First-principles data

CsCl-type YZn was studied in vdW-DF, where its volume per atom equals 23.7 Å³ per atom. As measured, it has a volume of 22.90 Å³/atom (diffraction).

Within r2SCAN+rVV10, LiAcSb2S [P4/nmm] is found to have a width of the hyperbolic energy window of 2.26 eV, a C* value in CIELAB colour space of 11, a CIELAB L* of 82, an a* value of -4, a b* color value (+ yellow, − blue) of 11 and a plasma energy (minimum over polarisation directions) of 1.42 eV.

CsPd5BiS2 [P4/mmm] was studied in r2SCAN+rVV10, where its total magnetic moment per atom equals 0.00 μB per atom.

MnOF3 [P42/mnm] was studied in r2SCAN+rVV10, where its density equals 3.77 g/cc, its energy of cohesion equals 3.81 eV per atom and its total density of states (TDOS) at E_F equals 0.159 per eV per atom.

Within PET-OMAD-S (machine-learned potential), CaWO4 [I41/a] is found to have a B_0 of 82 GPa. When CaWO4 (I41/a) is measured, the bulk modulus is 80.54 GPa (tetragonal, 293 K, adiabatic, Hill average of single-crystal elastic constants).

Within r2SCAN, BaIrIn4 [Pmma] is found to have a total magnetic moment per atom of 0.00 μB per atom.

gallium-doped 4H-SiC with a doping concentration of 10^20 cm⁻³, grown at 2150 °C and anion share 1 was studied in HSE06 defect energies in mass action, where its log10 of the p-type carrier density in 1/cm³ equals 18.06, its log₁₀(compensating charge density/cm⁻³) equals 17.11 and its thermodynamic supersaturation equals 0.405 eV.

TaRh2B2 [Cc] was studied in r2SCAN, where its volume per atom equals 11.2 Å³ per atom.

thionyl dichloride [P-1] was studied in rev-vdW-DF2, where its total magnetic moment per atom equals 0.00 μB per atom.

niobium dioxide chloride [P2_1/m] was studied in r2SCAN+rVV10, where its E_exfol equals 11.0 meV/Å^2 and its electron affinity χ of an isolated single layer equals 5.41 eV.

Within at 0 K, r2SCAN, CsNbB2O6 [Cm] is found to have a maximum clamped Pockels coefficient r^S of 17.24 pm/V, a constant-strain EO figure of merit n³r in the most favorable direction of 92.8 pm/V and a largest clamped electro-optic figure of merit n³r/ε with ε along the field of 10.65 pm/V.

V3GeC [Cmcm] was studied in r2SCAN, where its total solar absorptance of a smooth, flat surface equals 42 %, its plasmonic quality factor −ε_1/ε_2 at 532 nm equals 0.00, its power reflection coefficient at 532 nm equals 51 %, its light transmittance τ_v of a layer of thickness 10 nm under daylight illumination equals 25 %, its polarization-dependent reflectance difference (532 nm) equals 6 points and its median-to-maximum ratio of the plasma frequencies along the three principal axes equals 0.66.

Ta2Ni3 [I4/mmm] was studied in r2SCAN, where its density equals 13.23 g/cc, its energy of cohesion equals 6.17 eV per atom and its total density of states (TDOS) at E_F equals 0.837 per eV per atom.

Within BLYP, Ta substituting for Zr in monoclinic ZrO2 [P21/c] (12.5% Ta) is found to have a theoretical largest E_g near the Fermi energy of 3.520 eV and a theoretical energy separation between the highest filled and lowest empty states of 0.000 eV. When undoped ZrO2 (P21/c) is measured, the band gap is 5.5 eV.

ZrSnTe [P4/nmm] was studied in HSEsol, where its total magnetic moment per atom equals 0.00 μB per atom.

rubidium tribromide [R-3m] was studied in r2SCAN, where its E_f equals -1.03 eV per atom. Measurements on RbBr3 (Pnma) find a formation enthalpy of -100 kcal/mol (298 K).

Within revPBE, WC-type niobium mononitride (-2% biaxial strain in the (11-20) plane) is found to have a volume per atom of 10.7 Å³ per atom. Measurements on unstrained NbN (P-6m2) find a volume of 10.44 Å³/atom (diffraction).

Within r2SCAN, MgTi2O2(AsO4)2 [P21/c] is found to have a volume per atom of 12.5 Å³ per atom.

A neutral Mo-on-vanadium antisite in VMoN2 [P-3m1] (36-atom cell) was studied in PBEsol, where its electronic DOS in a window of about ±0.4 eV centered on the Fermi energy equals 0.451 states/eV per atom.

Sr2SbI [I4_1/amd] was studied in r2SCAN+rVV10, where its total magnetic moment per atom equals 0.00 μB per atom.

SrLa3Al7Si [R3m] was studied in r2SCAN, where its volume per atom equals 22.2 Å³ per atom.

ZnBe4Se5 [Imm2] (temperature: 300, bands: hse06, carriers: holes, doping: 19) was studied in strained cells' levels (r2SCAN, without spin-orbit coupling), where its hole deformation potential equals 3.0 eV.

Within r2SCAN, LaEuZr2N4 [R-3m] is found to have a density of 7.70 g/cc, a formation energy with respect to competing phases of 3 meV per atom, an energy of cohesion of 6.32 eV per atom and a total density of states (TDOS) at E_F of 0.45 per eV per atom.

Within r2SCAN+rVV10, KCrF3 [I4/mcm] is found to have an electron density-of-states effective mass of 8.88 m0, a lightest principal electron mass of 1.18 m0, a heaviest principal electron mass of 8.48 m0, an interband spacing to the next-higher band at the electron band edge of 0.31 eV, a hole DOS mass of 12.28 m0 and a m_h* along the lightest direction of 2.46 m0.

Within an optimally tuned hybrid, avogadrite (potassium fluoroborate) [Pnma] is found to have a theoretical energy band gap of 14.75 eV.

Within r2SCAN, the (110) surface of KNiIn4 [Cmcm] (no spin) is found to have a WF of 3.24 eV.

Within r2SCAN+rVV10, Sr4Ge4SeS7 [P2_1] is found to have an E_f of -1.41 eV per atom.

DyScCuAg3 [P4mm] was studied in r2SCAN, where its volume per atom equals 18.9 Å³ per atom.

NaGd2CuS4 [R3m] was studied in PBE, where its total magnetic moment per atom equals 0.00 μB per atom.

Within r2SCAN, KNa2BO3 [Pmmn] is found to have a m_e* of 0.52 m0.

rock-salt sodium fluoride (+0.5% biaxial strain in the (001) plane) was studied in PBEsol, where its lowest q = 0 optical phonon frequency ν_opt (minus sign if imaginary) equals 232.9 cm-1.

Within PBEsol, quasi-harmonic to first order, Zr3Ta2Ir3N [P6_3/mcm] is found to have an orientationally averaged linear TEC α at room temperature (GGA-PBEsol) of 6.9 10⁻⁶/K, a mean linear CTE (300–1000 K, PBEsol) of 7.3 10⁻⁶/K, an average Grüneisen parameter at room temperature (PBEsol) of 1.99 and a (∂P/∂T)_V at room temperature from PBEsol of 4.83 MPa/K.